With r2SCAN+rVV10, we obtain for Pnma HfSi(110)/I4_1/amd BaCu2O2(001), lattice match 2 (remark: this method failed a lab check: work of separation) a work of separation of 2.20 J/m².
Calculations on Ga3Al (Cmmm) with r2SCAN yield an optical dielectric constant (real part, 633 nm) of -63 and an absorptive part ε2 of the complex permittivity for 633 nm light of 15.
Calculations on Zn5Ga6Al (C2/m) with r2SCAN yield a hyperbolic window width of 0.00 eV and an average interband ε₂ between 800 and 2500 nm of 37.
With r2SCAN+rVV10, we obtain for α-PbO (P4/nmm) (+1.5% biaxial strain in the (110) plane) a minimum optical phonon frequency ω_min at the Γ point (imaginary modes negative) of 82.90 cm-1.
With r2SCAN+SOC, we obtain for hole transport in tetragonal Ba2 F6 Zn1 (#139) a (PF/τ)_max (300 K) of 26 ×10¹⁰ W/(m K² s), a (PF/τ)_max (600 K) of 34 ×10¹⁰ W/(m K² s) and a (PF/τ)_max (900 K) of 39 ×10¹⁰ W/(m K² s).
With r2SCAN, we obtain for orthorhombic Ag1 Hf1 S4 Tm1 (#74) (remark: 4f levels left out) an E above hull of 0.0 meV/atom, a ρ of 6.02 g/cc and a ΔEf with SOC of -1.681 eV/atom.
Calculations on orthorhombic As2 In1 K2 Na1 (#72) with r2SCAN+SOC (remark: The undoped crystal's own electrons and holes change the coefficient by 10 μV/K or more up to 10¹⁸ per cm³ at 900 K, and the second set's often at heavier doping and lower temperature too. Those values hang on the gap, and on giving electrons and holes the same relaxation time. r2SCAN usually makes a gap too narrow. HSE06 gives these bands a gap of 1.37 eV) yield a σ/τ (undoped, 900 K) of 0.0052 ×10¹⁸ per Ω m s.
With r2SCAN, we obtain for cubic Ga1 Ge1 Pt1 (#216) a compression modulus of 133 GPa.
Calculations on triclinic C11H11CuN3O8 (#2) with r2SCAN+rVV10 yield a Cu–N nearest-neighbor distance of 1.93 Å.
With r2SCAN, we obtain for V5Cu4Si4 (I4/m) a magnetic moment of 0.00 μB/atom.
With r2SCAN, we obtain for tetragonal Nb1 Ru2 Zr1 (#123) an absorptive part of the interband relative permittivity at 0.5 eV of 75, an absorptive part of the interband relative permittivity at 0.75 eV of 48, an absorptive part of the interband relative permittivity at 1 eV of 28, an absorptive part of the interband relative permittivity at 1.25 eV of 22, an absorptive part of the interband relative permittivity at 1.5 eV of 19 and an absorptive part of the interband relative permittivity at 2 eV of 24.
With HSE06, we obtain for orthorhombic Fe1 Ni1 O4 Sn1 (#74) a largest sphere-integrated Fe moment magnitude of 3.33 Bohr magnetons and a largest sphere-integrated Ni moment magnitude of 1.70 Bohr magnetons.
Calculations on neutral antisite iridium on the aluminum sublattice in rhombohedral Al3 Ir1 Mo3 Pt1 (#146) (32 atoms per supercell) with r2SCAN yield an avg. 1NN radial relaxation around the defect (+ outward, − inward) of 0.009 Å and a largest host-atom relaxation distance of 0.109 Å.
With r2SCAN, we obtain for feldspar-type SrGa2Si2O8 an n-type DOS effective mass of 0.47 m0, an effective density of states in the conduction band at 300 K of 8e+18 cm^-3, a gap to the next-higher conduction band of 1.50 eV, a hole mass of 13 m0, a mdh* of 9.5 m0 and a NV (300 K) of 7.3e+20 cm^-3.
Measurements on SiC (R3m) find a volume of 10.34 Å³/atom (27-layer polytype, diffraction). Calculations on 27R-SiC with MACE-MPA-0 (machine-learned potential) yield a volume per atom of 10.6 Å³ per atom.
Calculations on monoclinic Hf1 Se3 (#11) with r2SCAN+rVV10 yield a single-axis rms displacement u_rms (Hf, 298 K) of 0.082 Å and a single-axis rms displacement u_rms (Se, 298 K) of 0.100 Å.